Calculated properties

r2SCAN + spin-orbit coupling gives Ba2BiFeO6 (Fm-3m) a Fe orbital moment for magnetization along the a axis of 0.015 Bohr magnetons.

r2SCAN with HSE06 band edges gives lithium at the cadmium position (LiCd) in Cd3SiO5 (tricadmium silicate) (P4/nmm) (4d site at (0, 0, 0)) (remark: further charges may be stable) an E(0/-) - E_VBM of 0.97 eV and an E_CBM - E(0/-) of 1.55 eV.

revPBE gives Ni2MnIn (Fm-3m) an a-axis lattice constant of 6.110 Å. Experimentally, it has a = 6.071 Å (L2_1, X-ray diffraction).

HSE06 predicts that GaZnAsS (R3m) (+1.5% (0001) biaxial strain) has a computed lowest direct bandgap of 1.893 eV.

r²SCAN predicts that TiTa2W (Fm-3m) has a minimum Ta–W interatomic distance of 2.81 Å and a minimum Ti–Ta interatomic distance of 2.81 Å.

r2SCAN+U predicts that URa2K3O6 (C2/m) has an average Bader volume of K of 21.0 Å3, an average Bader volume of Ra of 28.9 Å3, an average Bader volume of U of 15.8 Å3 and an average Bader volume of O of 17.7 Å3.

r²SCAN predicts that NiAs-type PtSb (P63/mmc) has a computed band gap including spin-orbit coupling of 0.00 eV. Experiment gives it a band gap of 0 eV (B8_1, a metal, no gap).

r2SCAN+rVV10 gives Sn4BiTe2Se (P2/m) a minimum Sn–Se interatomic distance of 3.03 Å, a minimum Bi–Sn interatomic distance of 3.08 Å and a minimum Sn–Te interatomic distance of 3.13 Å.

r²SCAN gives MgPd8Sb2 (Immm) a CIE L* of 82, an a* coordinate in CIELAB color space of 0.00, a CIELAB b* of 5 and a C* of 5.

r²SCAN gives Bi4As2Se3O (Cm) a minimum optical phonon frequency ω_min at the Γ point (imaginary modes negative) of -41.09 cm^-1.

r²SCAN predicts that PtNi2W (I-4m2) has a minimum Ni–Pt interatomic distance of 2.58 Å and a minimum W–Ni interatomic distance of 2.58 Å.

PBEsol predicts that Pb7Pt3 (Im-3m) has an atomic volume of 24.8 Å³/atom.

r²SCAN gives W6NbTa5 (Immm) an Im ε_inter at ħω = 0.5 eV of 21, an Im ε_inter at ħω = 0.75 eV of 19, an Im ε_inter at ħω = 1 eV of 21, an Im ε_inter at ħω = 1.25 eV of 21, an Im ε_inter at ħω = 1.5 eV of 22 and an Im ε_inter at ħω = 2 eV of 15.

PBEsol gives TaNbO4 (Pmn21) (at 20 GPa) a density of electronic states g(E) within roughly 0.4 eV on either side of the Fermi level of 0.363 states/eV per atom.

r²SCAN predicts that Al3Pt12Nb (P4/mmm) (remark: metallic, and in good metals electrons carry most of the heat) has a K/μ of 2.54, a speed of sound (longitudinal) of 4.68 km/s, a transverse sound velocity of 2.38 km/s, a Debye-averaged speed of sound of 2.67 km/s, a Debye temperature of 322 K and a minimum lattice thermal conductivity κ_min of 0.86 W/(m·K).

r²SCAN gives Rb2GdInO4 (P-3m1) a Rb 4p orbital occupancy per atom of 5.9, an occupied Rb 4p band center relative to the valence band maximum of -10.21 eV, a Gd 5d orbital occupancy per atom of 1.3, an occupied Gd 5d band center relative to the valence band maximum of -1.86 eV, a Gd 4f orbital occupancy per atom of 7.1 and an occupied Gd 4f band center relative to the valence band maximum of -1.88 eV.

r2SCAN+rVV10 predicts that SrAgK2Cl5 (Cmc21) has an average Bader charge of K of 0.86 e, an average Bader charge of Ag of 0.54 e, an average Bader charge of Sr of 1.61 e and an average Bader charge of Cl of -0.78 e.

r²SCAN gives Pd2TeSe2 (P21/m) an unscreened free-electron (Drude) plasma energy of 3.46 eV, a lowest of the three principal unscreened plasma energies of 2.27 eV, a lowest bulk plasmon energy of 16.28 eV, a plasmonic quality factor −ε1/ε2 at 633 nm of 0.35, an αs (opaque sample) of 41 % and a visible transmittance T_vis at a film thickness of 10 nm of 29 %.

r²SCAN gives Cu2RhSc8 (C2/m) an average Bader volume of Sc of 14.3 Å3, an average Bader volume of Rh of 41.0 Å3 and an average Bader volume of Cu of 33.5 Å3.

r²SCAN predicts that SnZnAsP (Cc) has a Froehlich coupling parameter of the electron polaron of 0.065, an Eb (electron polaron) of 2.3 meV, an electron effective mass including polaronic renormalisation of 0.062 m₀, a valence-band Fröhlich constant of 0.158, a hole-polaron binding energy Eb of 5.6 meV and an effective longitudinal optical phonon frequency of 36 meV.

r2SCAN+rVV10 predicts that Ti2AsF (Pc) has an atomic volume of 15.2 Å³/atom.

SevenNet-0 (machine-learned potential) predicts that AlW2 (P-3m1) has a bulk elastic modulus of 262 GPa.

r²SCAN predicts that AlAsO4 (aluminum arsenate) (Cmmm) (temperature: 600 K) has a wavenumber below which vibrational modes carry 50% of the heat current of 155 cm^-1 and a wavenumber below which vibrational modes carry 90% of the heat current of 442 cm^-1.

r²SCAN predicts that GaNi6Zr2 (P-3m1) has a Ga 4p orbital occupancy per atom of 2.6 and a centre of gravity of the occupied Ga 4p states with respect to the Fermi energy of -3.71 eV.

r²SCAN predicts that the (10-11) surface plane of BaMo2P3O12 (R-3c) (outermost layer PO2, subsurface O and, on the other side, outermost layer O, subsurface Mo) has a mean surface energy γ of 1.13 J m-2 and a half the trace of the mean surface stress tensor (tensile positive) of 1.1 N/m.

r²SCAN gives PuCrAcO6 (P-31c) a magnetic moment per atom of 0.56 μ_B/atom.

r²SCAN gives the (010) surface plane of Nb6O (C2/m) (outermost layer Nb2O, subsurface 2 Nb and, on the other side, outermost layer 2 Nb, subsurface 2 Nb) a mean surface energy γ of 2.62 J m-2 and a half the trace of the mean surface stress tensor (tensile positive) of 1.0 N/m.

LDA predicts that ZnO (F-43m) (+1.2% uniaxial strain along [001]) has an atomic volume of 11.4 Å³/atom. Measurements on unstrained ZnO (P63mc) find a volume of 11.90 Å³/atom (298 K, diffraction).

r²SCAN predicts that the (100) surface plane of SnCdNa2S4 (I-4) has a surface ionisation energy of 6.13 eV.

r²SCAN predicts that BiAl2Au2 (I4/mmm) has an unscreened free-electron (Drude) plasma energy of 7.02 eV, a lowest of the three principal unscreened plasma energies of 5.79 eV, a lowest bulk plasmon energy of 11.37 eV, a plasmonic quality factor −ε1/ε2 at 633 nm of 0.90, an αs (opaque sample) of 25 % and a visible transmittance T_vis at a film thickness of 10 nm of 18 %.

PET-MAD-S 1.6 (machine-learned potential) gives TiNbCN (P-3m1) (remark: without LO-TO splitting) an ω_max(Γ) of 682 cm^-1.

PBEsol predicts that Cu4PtLa (F-43m) has a minimum optical phonon frequency ω_min at the Γ point (imaginary modes negative) of 74.10 cm^-1, a dimensionless electron–phonon coupling λel-ph of 0.410 and a mean free path of electrons at room temperature of 5.174 nm.